First-principles data

Compound  Space group  Case  Theory  Volume [Å3/atom]  measured
Pt2Ga3  P-3m1  biaxially strained by -0.75% in the (0001) plane  PBEsol  16  unstrained Pt2Ga3 (P-3m1): volume = 15.95 Å³/atom (diffraction)
HgFeF3  C2/m  -  r2SCAN+U  21  -
MgO2  Pnnm  -  r2SCAN+rVV10  10  -
Cs2LiVF6  P-3m1  -  r2SCAN+U  17  -
Gd3ScS6  P21/m  -  PBE  21  -
Cs2KInBr6  Fm-3m  -  r2SCAN+rVV10  37  -
LiBa4AsSe3  P3m1  -  r2SCAN  34  -
TaSe2Cl2  C2/m  -  r2SCAN+rVV10  23  -
BaBrCl  F-43m  -  r2SCAN+rVV10  35  -
Sc2ZrC2  R-3m  -  r2SCAN  16  -
A15 Mo3Ge  -  -  r2SCAN  15  -
NdHfN2  Fd-3m  -  PBE  14  -